Within DFT-PBEsol, orthorhombic ordered In$_{0.25}$Ga$_{0.75}$Sb (space group Pmm2) is found to have a VRH shear modulus G of 27.57 GPa, a Young's modulus E in the Hill approximation of 69.63 GPa, a maximum zone-centre phonon frequency ω$_{max}$ of the modelled cell of 216.2 cm⁻¹, a Poisson's ratio from the Hill-averaged bulk and shear moduli of 0.263, an empirical Vickers hardness estimate of 4.163 GPa and a longitudinal wave speed c$_L$ in a polycrystal of 3.906 km s⁻¹.
The Sc$_{Hf}$–H$_{i}$ center in ordered Hf$_{0.5}$Zr$_{0.5}$O$_2$ (space group Pc) (ordered mixed crystal) was studied in PBE0, where its binding energy E$_b$ ((Sc$_{Hf}$–H$_{i}$)$^{+}$ formed from Sc$_{Hf}^{0}$ + H$_{i}^{+}$, isolated defects minus complex) equals 0.22 eV, its binding energy E$_b$ ((Sc$_{Hf}$–H$_{i}$)$^{0}$ formed from Sc$_{Hf}^{-}$ + H$_{i}^{+}$, isolated defects minus complex) equals 0.41 eV and its binding energy E$_b$ ((Sc$_{Hf}$–H$_{i}$)$^{2-}$ formed from Sc$_{Hf}^{-}$ + H$_{i}^{-}$, isolated defects minus complex) equals -0.01 eV.
AlTaO4 (space group Pnc2) was studied in DFT-r2SCAN, where its ΔE$_{hull}$ equals 40 meV atom⁻¹, its energy of cohesion equals 6.99 eV per atom, its crystallographic density D$_x$ equals 7.45 g/cc and its formation enthalpy with spin-orbit coupling equals -3.167 eV per atom. Measurements on AlTaO4 (alumotantite, Pbcn) find a density of 7.47 g/cm³.
Within DFT-r2SCAN, the neutral V$_{Ca}$ defect in post-perovskite CaO$_3$Rh (Ca-rich) is found to have an unrelaxed defect formation energy of 8.04 eV and a ΔM$_{net}$ of 2 μ_B.
Within DFT-r2SCAN, orthorhombic B$_4$HfMg (space group Immm) is found to have a reflectance (λ = 450 nm) of 45 %, a reflectance (λ = 550 nm) of 41 %, a reflectance (λ = 633 nm) of 45 % and a reflectance (λ = 650 nm) of 45 %.
monoclinic Ag$_2$CO$_3$ (space group P2$_1$/m) (10 GPa) was studied in DFT-r2SCAN, where its lowest zone-centre optic mode frequency (negative when imaginary) equals 27.92 cm⁻¹.
tetragonal NScSnTi$_2$ (space group P4/mmm) was studied in DFT-r2SCAN, where its V$_{zz}$(Sc) equals -5.28 ×10²¹ V/m², its η$_Q$(Sc) equals 0.03, its Sc quadrupolar coupling constant C$_Q$ (absolute value) equals 28.1 MHz, its highest pure quadrupole resonance frequency of scandium equals 6.02 MHz, its V$_{zz}$(Ti) equals -9.17 ×10²¹ V/m² and its η$_Q$(Ti) equals 0.08.
monoclinic AsBi$_2$PSr$_6$ (space group P2$_1$/c) was studied in r2SCAN+rVV10, where its ΔE$_{hull}$ equals 4 meV atom⁻¹, its energy of cohesion equals 3.56 eV per atom, its crystallographic density D$_x$ equals 4.64 g/cc and its formation enthalpy with spin-orbit coupling equals -1.216 eV per atom.
tetragonal Al$_2$SiTe (space group I$\bar{4}$2d) was studied in HSE06 with spin-orbit coupling where it matters, averaged at 300 K, over all directions, where its average effective mass of holes with the HSE06 hybrid functional equals 0.50 m₀.
rhombohedral Cs$_7$NbO$_{24}$S$_6$ (space group R$\bar{3}$) was studied in DFT-r2SCAN, where its Cs 5p electron count per atom (filled states) equals 6.0, its occupied Cs 5p band center relative to the valence band maximum equals -5.76 eV, its Nb 4d electron count per atom (filled states) equals 2.6, its occupied Nb 4d band center relative to the valence band maximum equals -4.79 eV, its S 3p electron count per atom (filled states) equals 1.2 and its occupied S 3p band center relative to the valence band maximum equals -5.72 eV.
NiRh6Pt (space group P4/mmm) was studied in DFT-r2SCAN, where its V$_{zz}$(Ni) equals -1.00 ×10²¹ V/m², its η$_Q$(Ni) equals 0.00, its Ni quadrupolar coupling constant C$_Q$ (absolute value) equals 3.92 MHz and its highest pure quadrupole resonance frequency of nickel equals 1.96 MHz.
Within r2SCAN+rVV10, the Fm$\bar{3}$m Ag(100)/P4$_2$/mnm SnO$_2$(110) interface is found to have a minimum atom–atom distance between film and substrate of 2.15 Å and an interfacial dipole of -1.73 eV.
orthorhombic AuLa$_2$Pd (space group Pmc2$_1$) was studied in DFT-r2SCAN, where its plasma energy equals 2.84 eV, its r.m.s. Fermi speed equals 3.14 ×10⁵ m/s, its ρ$_0$ × λ equals 21.2 ×10⁻¹⁶ Ω m², its minimum plasma frequency equals 2.58 eV, its largest principal value of ω$_p$ equals 2.97 eV and its resistivity–mean free path product along the best axis equals 20.3 ×10⁻¹⁶ Ω m².
Within DFT-HSE06, rhombohedral Cs$_2$MoO$_{12}$U$_3$ (space group R$\bar{3}$m) is found to have a theoretical E$_g$^dir of 1.45 eV.
The Sn$_{In}$–F$_{i}$ center in monoclinic GaInO$_4$Zn (space group P2/m) (ordered mixed crystal) was studied in DFT-HSE06 (remark: Sn_In–F_i(+2) can rearrange into a lower defect; Sn_In–F_i can rearrange into a lower defect), where its μ$_{spin}$(q = +2) equals 0 μ_B.
monoclinic Cr$_2$O$_8$Pt (space group C2/m) was studied in r2SCAN with spin–orbit coupling (remark: The undoped crystal's own electrons and holes change the coefficient by 10 μV/K or more up to 10¹⁹ per cm³ at 900 K, and the second set's often at heavier doping and lower temperature too. Those values, of which some even have their sign reversed, hang on the gap, and on giving electrons and holes the same relaxation time. r2SCAN usually makes a gap too narrow. HSE06 gives these bands a gap of 2.12 eV), where its Seebeck coefficient S (undoped, DOS scattering, 600 K) equals -595 μV K⁻¹ and its Seebeck coefficient S (undoped, DOS scattering, 900 K) equals -377 μV K⁻¹.
Within DFT-PBEsol, Ga4Te5Se (space group P1) (remark: doubtful) is found to have an average electron effective mass of 0.21 m₀.
rhombohedral BiFeO$_3$ (space group R$\bar{3}$c) was studied in r2SCAN+U shifted to the HSE06 gap, where its n$_∞$ equals 2.67, its high-frequency dielectric constant ε$_∞$ equals 7.13, its index of refraction at 589 nm equals 2.87, its long-wavelength birefringence equals 0.048, its 589 nm birefringence equals 0.038 and its direct optical absorption onset E$_{onset}$ at 1 μm⁻¹ equals 2.79 eV. Experiment gives BiFeO3 (R3c) a refractive index of 2.6 (film, at 635 nm, transmission). Experiment gives BiFeO3 (R3c) a size of the birefringence of 0.34 (at 550 nm, optically negative, 297 K, retardation measured on an oblique cut).
Ni$_4$B$_3$ in contact with 6H-SiC(000$\bar{1}$) was studied in DFT-r2SCAN, where its γ$_{int}$ equals 1.80 J/m^2.
The (100) surface of cubic Be$_4$IrV (space group F$\bar{4}$3m) was studied in DFT-r2SCAN, where its WF equals 4.38 eV.
Within r2SCAN+SOC, tetragonal AlCr$_6$Si (space group P4/mmm) (remark: doubtful) is found to have a magnetic moment of 0.62 μB/atom.
Within v2-sregTM, trigonal FePd$_2$Pt (space group P3m1) is found to have a theoretical energy gap of 0.00 eV.
Within r2SCAN with spin–orbit coupling, hole transport in cubic BiCs$_2$F$_6$Tl (space group Fm$\bar{3}$m) is found to have a thermopower at 300 K for a doping level of 1e+18 cm⁻³ of 371 μV K⁻¹, a thermopower at 300 K for a doping level of 1e+19 cm⁻³ of 184 μV K⁻¹ and a thermopower at 300 K for a doping level of 1e+20 cm⁻³ of 56 μV K⁻¹.
Within r2SCAN+rVV10, tetragonal Tc(CO)$_3$(OH)·H$_2$O (space group I$\bar{4}$) is found to have an average Bader volume of Tc of 13.0 Å^3, an average Bader volume of H of 2.0 Å^3, an average Bader volume of C of 10.4 Å^3 and an average Bader volume of O of 17.4 Å^3.